Computed values

* monoclinic H₆InLi₃ (No. 14): r2SCAN volume 9.5 Å³/atom
* WPtS3Se (Pm): r2SCAN+rVV10 volume 19.9 Å³/atom
* rhombohedral MgS (No. 160): r2SCAN static dielectric constant 6.3; vs expt.: MgS (rock salt, Fm-3m): static permittivity = 11
* monoclinic C₂H₃BF₄LiN (No. 14): r2SCAN r2SCAN gap without the coupling 7.71 eV
* quartz (O₂Si) (No. 154), magnesium substitutional on silicon neighboring an arsenic substitutional on silicon: PBE0 (remark: As_Si–Mg_Si(-3) has rearranged away from the named sites; the host may rearrange around As_Si–Mg_Si(-3); As_Si–Mg_Si(-3) may not be converged) binding energy (positive if they attract) (As_Si(-1) + Mg_Si(-2) → As_Si–Mg_Si(-3)) -1.46 eV
* hexagonal N₃NbTa₂ (No. 189): r2SCAN formation energy -1.36 eV/atom
* K2CAs2 (C2/m): DD-r2SCANH computed smallest direct gap 3.011 eV
* ML HfS₂ contacted by Tl(0001): r2SCAN+rVV10 with HSE06 band edges (remark: this method failed a lab check: a barrier's change between two contacts, against spectra) electron barrier 0.239 eV, hole barrier 1.81 eV
* triclinic ordered CaZr₀.₂₅Ti₀.₇₅GeO₅ (No. 2): r2SCAN density 4.23 g/cm³, energy above competing phases 5 meV/atom, cohesive energy 6.03 eV/atom
* monoclinic AgBO₆Si₂ (No. 15): r2SCAN rms displacement along one axis at 0 K (Ag) 0.050 Å, rms displacement along one axis at 0 K (Si) 0.040 Å, rms displacement along one axis at 0 K (B) 0.051 Å, rms displacement along one axis at 0 K (O) 0.058 Å
* orthorhombic Cs₂LiO₄P (No. 36): r2SCAN elastic constant (C44) 5.5 GPa, elastic constant (C55) 16.7 GPa, elastic constant (C66) 14.8 GPa
* NaInSnF6 (P312): r2SCAN mean electron effective mass 0.64 m_e
* Heusler LiNi₂Sn: r2SCAN unscreened plasma energy of free electrons 6.50 eV, lowest plasmon 15.17 eV, plasmonic quality −ε1/ε2 at 633 nm 0.41, sunlight absorbed by an opaque piece 39 %, daylight through a 10 nm film 42 %, mean interband ε2 from 800 to 2500 nm 9.5
* Ca2TiIr3 (P63/mmc): r2SCAN interband ε2 (3 eV) 15, interband ε2 (5 eV) 7.8
* La2SiO5 (P21/c), C on O's site, site 4e at 0.29 0.07 0.37: r2SCAN with HSE06 band edges zero phonon line (electron capture at charge +3) 3.23 eV, relaxation energy (electron capture at charge +3) 1.22 eV, mean phonon energy (electron capture at charge +3) 71 meV, lower bound on the Huang Rhys factor (electron capture at charge +3) 17.1, classical barrier to nonradiative capture (electron capture at charge +3) 0.83 eV, emission peak if radiative (electron capture at charge +3) 2.01 eV
* triclinic ClLuMoO₄ (No. 2): r2SCAN lattice constant a 5.883 Å, lattice constant b 6.464 Å, lattice constant c 6.849 Å, density 5.254 g/cm³, mean distance to the nearest neighbour 1.960 Å, shortest distance from Cl to its first shell of neighbours 2.677 Å; vs expt.: a = 5.914, c = 6.814 Å (on the paper's own axes)
* orthorhombic NaPF₆·H₂O (No. 52): r2SCAN field gradient Vzz (Na) -0.68 ×10²¹ V/m², field gradient's asymmetry (Na) 0.81, quadrupole coupling size (Na) 1.72 MHz, highest NQR line (Na) 0.949 MHz, field gradient Vzz (H) 4.14 ×10²¹ V/m², field gradient's asymmetry (H) 0.11
* monoclinic AgF₆Pd (No. 9): r2SCAN elastic constant (C44) 30.2 GPa, elastic constant (C55) 14.9 GPa, elastic constant (C66) 13.5 GPa, elastic constant (C15) 6.6 GPa, elastic constant (C25) -6.7 GPa, elastic constant (C35) 3.6 GPa
* ScCo6Sn6 (P6/mmm): r2SCAN field gradient Vzz (Sc) -1.49 ×10²¹ V/m², field gradient's asymmetry (Sc) 0.00, quadrupole coupling size (Sc) 7.91 MHz, highest NQR line (Sc) 1.69 MHz, field gradient Vzz (Co) 5.59 ×10²¹ V/m², field gradient's asymmetry (Co) 0.92
* orthorhombic Pt₃Sr₂ (No. 64): r2SCAN interband ε2 (0.5 eV) 19, interband ε2 (0.75 eV) 20, interband ε2 (1 eV) 22, interband ε2 (1.25 eV) 21, interband ε2 (1.5 eV) 21, interband ε2 (2 eV) 12
* CuRu2(P2O7)2 (P-1), at 600 K: r2SCAN lattice thermal conductivity (a) 2.4 W/(m K), lattice thermal conductivity (b) 2.4 W/(m K), lattice thermal conductivity (c) 1.8 W/(m K)
* monoclinic CdMnO₅Si (No. 15): r2SCAN largest atomic moment 2.38 μB, magnetisation 0.00 T, lead of parallel spins over the best other order -38 meV per magnetic atom
* orthorhombic NiO₂Rh (No. 47): r2SCAN+U resistivity times mean free path along worst axis 29.6 ×10⁻¹⁶ Ω m²
* NaInCl2F2 (P2/c): r2SCAN field gradient Vzz (F) 9.63 ×10²¹ V/m², field gradient's asymmetry (F) 0.25